First-principles data

Experiment gives CuCaSi4O10 (P4/ncc) a volume of 12.68 Å³/atom (diffraction). At the r2SCAN level, Egyptian blue (CuCaSi4O10) shows a volume of 12.6 Å³ per atom.
According to r2SCAN, Sr3Ni2Cu2P4 (P-3m1) has a volume of 19.2 Å³ per atom.
According to r2SCAN+rVV10, monoclinic C8H12CuN6O8 (P21/c, no. 14) has a volume of 9.2 Å³ per atom.
According to r2SCAN, A15 V3As has a volume of 13.0 Å³ per atom.
At the PBEsol level, tetragonal Ce4AsS3 (I4/mmm, no. 139) shows a volume of 22.9 Å³ per atom.
At the r2SCAN level, cubic Hg2Mg2SF6 (Fd-3m, no. 227) shows a volume of 13.9 Å³ per atom.
At the r2SCAN level, cubic Os7U4Ge6 (Im-3m, no. 229) shows a volume of 17.1 Å³ per atom.
At the r2SCAN level, orthorhombic Ag5IrLa6 (Cmmm, no. 65) shows a volume of 26.8 Å³ per atom.
At the r2SCAN level, orthorhombic Al8Pd3Sr3 (Immm, no. 71) shows a volume of 21.4 Å³ per atom.
At the r2SCAN level, triclinic In5Ba5O12 (P-1, no. 2) shows a volume of 17.0 Å³ per atom.
At the r2SCAN+rVV10 level, hexagonal Cu3Ti3Sb4 (P63/mmc, no. 194) shows a volume of 19.2 Å³ per atom.
According to SevenNet-0 (machine-learned potential), monoclinic Ni5Pd4CoFe (Cm, no. 8) has a volume of 12.7 Å³ per atom.
Measurements on SnNiCu2 (Fm-3m) find a volume of 13.26 Å³/atom (diffraction). At the PET-OMATPES (a learned potential that was trained on r2SCAN), at its own relaxed structure and not DFT's level, Heusler SnNiCu2 shows a volume of 13.5 Å³ per atom.
According to r2SCAN, monoclinic NbTaO4 (C2/m, no. 12) has a volume of 13.6 Å³ per atom.
At the rev-vdW-DF2 level, orthorhombic Li2Mo2O11Se2 (Pmn21, no. 31) shows a volume of 13.1 Å³ per atom.
According to r2SCAN+rVV10, cubic HgNa2I4 (Fd-3m, no. 227) has a volume of 37.2 Å³ per atom.